First-principles data

According to r2SCAN+rVV10, IrRhBa2N2 (No. 136) has a density of 8.09 g/cm³, an energy above competing phases of -23 meV/atom, a cohesive energy of 5.24 eV/atom and a states at Fermi level of 0.19 per eV per atom.
At the VASP (PBEsol) level, CuGaSe2, doped with 10^18.8 cm⁻³ Li, grown at 950 °C with anion share 1 and copper share 1 shows a log10 of the holes per cm³ of 21.07, a log10 of the compensating charge per cm³ of 19.95 and a supersaturation of -0.784 eV.
According to DFT (PBE), Rh3SrB2 (No. 191) has an energy of formation of -0.5 eV/atom.
According to r2SCAN+rVV10, MoOBr4 (No. 79) has an energy of formation of -0.9 eV/atom.
At the DFT (PBE) level, Ta2Ti (No. 139) shows a density of 12.66 g/cm³, an energy above competing phases of 72 meV/atom, a cohesive energy of 7.11 eV/atom and a states at Fermi level of 2.06 per eV per atom.
At the DFT (r2SCAN) level, Ir2TiNa (No. 225) shows a volume of 15 Å³/atom.
At the r2SCAN+U level, VBi2O5 (No. 107) shows a net moment of 0.0 μB/atom.
According to DFT (r2SCAN), BaCeO3 (Pm-3m) has a bulk modulus of 122 GPa.
At the DFT (r2SCAN) level, WTi2B4 (No. 44) shows an energy of formation of -0.9 eV/atom.
According to DFT (PBEsol), alpha-MoB2 (No. 191) (at 20 GPa) has a bulk modulus of 399 GPa. In the lab, MoB2 (P6/mmm) shows a bulk modulus of 317 GPa (powder, synchrotron XRD in a diamond anvil cell to 32.1 GPa).
According to DFT (PBE), Al replacing Hf in HfS2 (No. 122) (10% Al doping) has a net spin moment of the cell of 1 μB and a largest spin moment on one atom of 0.096 μB.
According to PET-OMAD-S (machine-learned potential), BiCa2 (No. 139) has a shear modulus (Hill average) of 23.74 GPa, a Young's modulus (Hill average) of 57.16 GPa, an elastic constant C11 of 57.59 GPa, an elastic constant C12 of 15.88 GPa, an elastic constant C13 of 15.21 GPa and an elastic constant C33 of 85.75 GPa.